Simulation summary

DFT-r2SCAN run on LaMg2 in P63/mmc, no. 194 finished: V/N = 28.4 Å^3/atom [lab value: LaMg2 (Fd-3m): volume 28.14 Å³/atom (diffraction)]
DFT (LDA) run on θ-tantalum mononitride in P-6m2, no. 187, +3% uniaxial strain along [0001] finished: V/N = 10.6 Å^3/atom [lab value: unstrained TaN (P-6m2): volume 10.78 Å³/atom (diffraction)]